Calculated properties

compound  symmetry  system  lab value  theory  remark  result
C28H18N2O2  P21/c  under 6 GPa pressure  C28H18N2O2 (P21/c) at ambient pressure: highest zone-centre phonon 3376 cm⁻¹ (powder, infrared absorption in KBr)  r2SCAN+D3(BJ)  without LO-TO splitting  highest-frequency Γ mode without LO–TO splitting 3509 cm-1
NiAu2In  P4/mmm  on the lattice of PdAu2In  -  r²SCAN  -  calculated band gap 0.00 eV
InS  R3m  Cl on S's site, site 3a at 0 0 0.29, in the growth that favours it most  -  r2SCAN+rVV10 with HSE06 band edges  further charges may be stable  ΔE_f(q = +1) with the Fermi energy at the VBM -0.27 eV; ΔE_f(q = -1) with the Fermi energy at the VBM 2.78 eV
NaNdSeS  R3m  -  -  r2SCAN+rVV10 shifted to the HSE06 gap  -  n_∞ 2.33; ε_∞ 5.42; index of refraction at 589 nm 2.48; birefringence in the long-wavelength limit 0.130; double refraction for 589 nm light 0.170; ν_d 11
ZnBeTe2  R3m  -  -  r2SCAN shifted to the HSE06 gap + SOC  -  RI at 589 nm (polarization ⊥ c) 2.84; refractive index along the c axis at 589 nm 2.88
Ti2Bi  I4/mmm  gap: HSE06, wavelength: 248, period: 100, width: 30, height: 150  -  PBEsol, with independent particles  -  film refractive index at 248 nm 2.25; thin-film extinction coefficient (k) at λ = 248 nm 2.67
benitoite-type BaSi4O9  -  B-for-Si substitution (BSi) (6-fold site), 1 in every 8 substituted  -  r²SCAN  doubtful  substitutional energy 5.44 eV
ZnTe(110) (F-43m) deposited on ScNiSb(110) (F-43m)  -  -  -  r2SCAN+rVV10 with HSE06 band edges  -  VBO (ZnTe relative to ScNiSb) -1.35 eV; CBO (ZnTe relative to ScNiSb) 0.319 eV
GeIr2Se5  P2/m  -  -  r2SCAN+rVV10  -  band center ε_4p − E_VBM of occupied Se states -3.64 eV
AgLaZnIn2  I4mm  -  -  GGA-PBEsol  -  enthalpy of formation -0.39 eV atom⁻¹
Sc2CH2  P-3m1  -  -  r²SCAN  -  Sc-site V_zz 0.66 ×10²¹ V/m²; Sc-site field-gradient asymmetry parameter 0.00; magnitude of the Sc quadrupole coupling constant 3.51 MHz; highest zero-field quadrupole resonance frequency of the Sc nuclei 0.752 MHz; C-site V_zz 0.65 ×10²¹ V/m²; C-site field-gradient asymmetry parameter 0.00
double perovskite Sr2InTaO6  -  Sr vacancy (VSr)  -  r2SCAN with HSE06 band edges  -  zero-phonon line for electron capture in charge state -1 4.52 eV; structural relaxation energy after a defect of charge -1 captures an electron 1.29 eV; mean phonon energy ħω for electron capture at q = -1 48 meV; lower-bound Huang-Rhys factor for capture of an electron by the defect with charge -1 27.2; classical energy barrier to non-radiative electron capture by the defect in charge state -1 2.01 eV; vertical emission energy for radiative electron capture by the -1 state 3.23 eV